the lithium bismuth oxide Li4Bi2O5 in P-1, #2 was studied in r2SCAN + spin-orbit coupling, where its valence-band spin-splitting energy equals 0.00 meV, its coefficient α of the SOC-induced valence-band spin splitting equals 0.00 eV Å, its conduction-band spin splitting equals 0.00 meV and its spin-splitting coefficient αCB equals 0.00 eV Å.
L12 VPd3 (biaxially strained by +2.4% in the (111) plane, cell otherwise fixed) was studied in HSE06 hybrid DFT (remark: not the ground state), where its lowest optical phonon frequency at Γ (imaginary shown as negative) equals 103.0 1/cm.
Within MS-PBEl, AlB2-type CrB2 is found to have a calculated electronic band gap of 0.0 eV. Measurements on it find a band gap of 0 eV (a metal, no gap).
Within r2SCAN meta-GGA, Zn5Ga intermetallic in P-62m, #189 is found to have a λ at the reflectance dip of 670 nm and a R at the reflectance dip of 72 %.